{"formula": "Ge5Sb2Te5", "sg": "Cm", "xc": "r2SCAN+D4", "atomic volume [Å3/atom]": 28.4}
{"formula": "Na₃AlAs₂", "sg": "Ibam, no. 72", "xc": "r2SCAN", "atomic volume [Å3/atom]": 24.0}
{"formula": "KNa5Bi2", "sg": "I41/amd", "xc": "r2SCAN+rVV10", "atomic volume [Å3/atom]": 28.5}
{"formula": "SrPd2As2", "sg": "I4/mmm", "xc": "MACE-MPA-0 (machine-learned potential)", "atomic volume [Å3/atom]": 20.3}
{"formula": "TiNi2Pt", "sg": "Fm-3m", "xc": "r2SCAN", "atomic volume [Å3/atom]": 12.8}
{"formula": "Li₃Ni₂O₂F₃", "sg": "I4/mmm, no. 139", "xc": "B3LYP", "atomic volume [Å3/atom]": 8.9}
{"formula": "ordered Ba₀.₅Ca₀.₅Fe₂O₄", "sg": "P3̄1m, no. 162", "lab value": "volume = 13.93 Å³/atom (diffraction)", "xc": "r2SCAN", "atomic volume [Å3/atom]": 13.8}
{"formula": "TmRh₃B₂", "sg": "P6/mmm, no. 191", "xc": "r2SCAN", "atomic volume [Å3/atom]": 12.9}
{"formula": "Ni₂Be₂Al", "sg": "I4/mmm, no. 139", "xc": "r2SCAN", "atomic volume [Å3/atom]": 10.4}
{"formula": "Zr₂NCl₂", "sg": "R3̄m, no. 166", "xc": "r2SCAN+rVV10", "atomic volume [Å3/atom]": 17.9}
{"formula": "BiSc(BO₃)₂", "sg": "R3̄, no. 148", "xc": "r2SCAN", "atomic volume [Å3/atom]": 11.4}
{"formula": "Zr5ZnGe3", "sg": "P63/mcm", "xc": "r2SCAN", "atomic volume [Å3/atom]": 18.9}
{"formula": "MgHfF₆", "sg": "R3̄, no. 148", "xc": "r2SCAN", "atomic volume [Å3/atom]": 14.9}
{"formula": "Sn₂TaO₂F₅", "sg": "P1̄, no. 2", "xc": "r2SCAN+rVV10", "atomic volume [Å3/atom]": 15.4}
{"formula": "CuBe2BS4", "sg": "Pc", "xc": "HSE06", "atomic volume [Å3/atom]": 14.3}
{"formula": "WCu", "sg": "P4/nmm", "xc": "PBEsol", "atomic volume [Å3/atom]": 13.9}
{"formula": "BaSi", "sg": "Cmcm", "lab value": "volume = 30.97 Å³/atom (diffraction)", "xc": "RPBE", "atomic volume [Å3/atom]": 32.7}
{"formula": "NbCo₂Ga", "sg": "P4/mmm, no. 123", "lab value": "NbCo2Ga (Fm-3m): volume = 13.17 Å³/atom (diffraction)", "xc": "MACE-MPA-0 (machine-learned potential)", "atomic volume [Å3/atom]": 13.2}
{"formula": "cubic perovskite potassium tantalum oxide", "case": "(001)-plane biaxial strain: -2%", "lab value": "unstrained KTaO3 (Pm-3m): volume = 12.69 Å³/atom (298 K, diffraction)", "xc": "PET-OMAD-S+D3(BJ) (machine-learned potential)", "atomic volume [Å3/atom]": 12.0}
{"formula": "Li₂Zr₅Se₈", "sg": "C2/m, no. 12", "xc": "r2SCAN", "atomic volume [Å3/atom]": 21.1}
{"formula": "ordered Mg₀.₅Cd₀.₅Se", "sg": "P3m1, no. 156", "xc": "PET-MAD-S 1.6+D3(BJ) (machine-learned potential)", "atomic volume [Å3/atom]": 27.1}
{"formula": "BPS₄ (boron thiophosphate)", "sg": "I222, no. 23", "lab value": "volume = 22.15 Å³/atom (diffraction)", "xc": "r2SCANh", "atomic volume [Å3/atom]": 23.9}
{"formula": "ZrTaTcOs", "sg": "F-43m", "xc": "r2SCAN", "atomic volume [Å3/atom]": 16.6}
{"formula": "K2CoO2", "sg": "P212121", "xc": "r2SCAN", "atomic volume [Å3/atom]": 17.9}